First-principles data

| Crystal | Space group | Case | Theory | Remark | Result | expt. |
|---|---|---|---|---|---|---|
| Hg2SeTe | P3m1, #156 | - | DFT-r2SCAN | without LO-TO splitting | top optical phonon 168 cm-1 | - |
| alpha-lithium iridate | - | - | AM05, Reuss's bound, as under hydrostatic pressure | - | bulk modulus 119 GPa | bulk modulus = 106 GPa (single crystal, synchrotron single-crystal XRD to 3.8 GPa) |
| CdY2Ge2 | P4/mbm, #127 | - | DFT-r2SCAN | - | volume 22.4 Å³/atom | - |
| CdPbCaCl6 | P-31c, #163 | - | DFT-HSE06 | - | calculated least direct gap 4.84 eV; calculated band gap with spin-orbit coupling 4.12 eV; calculated least direct gap with spin-orbit coupling 4.12 eV | - |
| CuPd2Mg8 | C2/m, #12 | - | DFT-r2SCAN | - | field gradient Vzz (Pd) 2.45 ×10²¹ V/m²; field gradient's asymmetry (Pd) 0.19; quadrupole coupling size (Pd) 39.1 MHz; highest NQR line (Pd) 11.6 MHz; field gradient Vzz (Cu) 1.25 ×10²¹ V/m²; field gradient's asymmetry (Cu) 0.57 | - |
| HgCd5S3TeSe2 | Cm, #8 | (001) plane strained biaxially by -2.4%, remaining dimensions unchanged | optPBE-vdW | - | calculated smallest direct gap 0.215 eV | - |
| Ti3GeO | Pm-3m, #221 | - | DFT-HSE06 | - | density of states within about 0.2 eV of the Fermi level 0.456 states/eV per atom; spin polarisation near the Fermi level -4.68 %; largest spin moment on one atom 0.816 μB | - |
| Ag6Ni | I4/mmm, #139 | - | AM05 | doubtful: it includes the strain energy of another functional's geometry | energy of formation 0.08 eV/atom | - |
| In8AgMg2 | P4/mmm, #123 | - | DFT-r2SCAN | - | bulk modulus 46 GPa | - |
| Au2SrF8 | I422, #97 | - | DFT-r2SCAN | - | electron Frohlich coupling 6.93; mean longitudinal polar phonon 34 meV | - |
| ThTcAl | Pnma | - | DFT-r2SCAN | - | field gradient Vzz (Th) 71.2 ×10²¹ V/m²; field gradient's asymmetry (Th) 0.08; quadrupole coupling size (Th) 5351 MHz; highest NQR line (Th) 1603 MHz; field gradient Vzz (Tc) -7.43 ×10²¹ V/m²; field gradient's asymmetry (Tc) 0.32 | - |
| Ga2MgTe4 | I-4, #82 | - | DFT-PBEsol | - | elastic Debye temperature 183.8 K | - |
| Fr2S2 | Immm, #71 | - | r2SCAN+rVV10 | - | volume 43.5 Å³/atom | - |
| tetragonal ZnSnP2(100)/cubic Ge(100) heterojunction, lattice match 2 | - | - | r2SCAN+rVV10 | this method missed its lab check | valence offset (film less substrate) -0.65 eV; conduction offset (film less substrate) 0.27 eV | - |
| Ga4AuPtY2 | Amm2, #38 | - | DFT-r2SCAN | - | interband ε2 (3 eV) 17; interband ε2 (5 eV) 9.5 | - |
| PaSmSe4 | C2/m, #12 | - | r2SCAN+rVV10 | - | energy of formation -1.75 eV/atom | - |
| Mn2HF3 | P4_2/m, #84 | - | DFT-r2SCAN | - | density 3.85 g/cm³; energy above competing phases 37 meV/atom; cohesive energy 4.05 eV/atom | - |
| In2S3 | R-3c | In vacancy, in the growth that favours it most | r2SCAN with HSE06 band edges | - | formation energy with Fermi level at valence band top (charge +3) -0.52 eV; formation energy with Fermi level at valence band top (charge +2) 0.14 eV; formation energy with Fermi level at valence band top (charge +1) 0.88 eV; formation energy with Fermi level at valence band top (charge -1) 3.44 eV; formation energy with Fermi level at valence band top (charge -2) 5.54 eV; formation energy with Fermi level at valence band top (charge -3) 6.06 eV | - |
| AlLaSi | I-4m2, #119 | - | DFT-r2SCAN | metallic, and in good metals electrons carry most of the heat | bulk over shear modulus 1.39; longitudinal sound speed 5.84 km/s; transverse sound speed 3.54 km/s; mean sound speed 3.91 km/s; Debye temperature 409 K; minimum lattice thermal conductivity 0.89 W/(m K) | - |
| C4H3N2O3PZn | P2_1/c, #14 | - | r2SCAN+rVV10 | - | electron mass (along a) 10 m_e; electron mass (along b) 34 m_e | - |
| ErNa2SbS4 | P2/m, #10 | - | DFT-r2SCAN | - | mean electron mass 0.42 m_e | - |
| ZnZrMg | P4/nmm, #129 | +3.6% isotropic strain within the (001) plane | DFT-PBEsol | without LO-TO splitting | top optical phonon 252 cm-1 | - |
| SrLaPt | P4/mmm | - | DFT-r2SCAN | - | states at the Fermi level 0.69 per eV per atom | - |
| Ba2Si5N8 | Pmn2_1, #31 | - | DFT-r2SCAN | signs depend on the cell's orientation | electrons' part of the Pockels coefficient (r23) 0.26 pm/V; electrons' part of the Pockels coefficient (r13) 0.45 pm/V; electrons' part of the Pockels coefficient (r33) 0.05 pm/V; electrons' part of the Pockels coefficient (r42) 0.27 pm/V; electrons' part of the Pockels coefficient (r51) 0.46 pm/V | - |
| SiSSe | C2/m | at 4 GPa | PET-OMat-S+D3(BJ) (machine-learned potential) | - | lowest optical phonon at the zone centre (negative if imaginary) 102.1 cm⁻¹ | - |
| PbFrSb | C2/m, #12 | - | r2SCAN+rVV10 | - | volume 42.9 Å³/atom | - |
| Mo2CrInO6 | R3, #146 | - | r2SCAN+U | - | volume 11.6 Å³/atom | - |
| MgO | Fm-3m | B on Mg's site | DFT-HSE06 | some electrons of B_Mg(-2) may be the host's own; shallow levels aren't counted | lowest stable charge -2 e | - |
| C2H6N4O4PRb | Fdd2, #43 | - | r2SCAN and r2SCAN+rVV10 | - | electronic permittivity 2.55; ionic permittivity 2.31; refractive index 1.60; birefringence 0.119; reflectance below the gap 0.053; electronic polarisability 14.9 Å³ per formula unit | - |
| Al2Ga4Sr3 | P-6m2, #187 | - | DFT-r2SCAN | - | unscreened plasma energy of free electrons 3.58 eV; least unscreened plasma energy over polarisations 2.47 eV; lowest plasmon 11.60 eV; plasmonic quality −ε1/ε2 at 633 nm 0.18; sunlight absorbed by an opaque piece 52 %; daylight through a 10 nm film 45 % | - |
| Pb4SSeTe2 | R-3m, #166 | - | DFT (LDA) | - | bulk modulus 55 GPa | - |
| Ga2Sr5Sb | I4/mcm, #140 | - | DFT-r2SCAN | - | mean Bader charge (Sr) 1.23 e; mean Bader charge (Ga) -1.84 e; mean Bader charge (Sb) -2.28 e | - |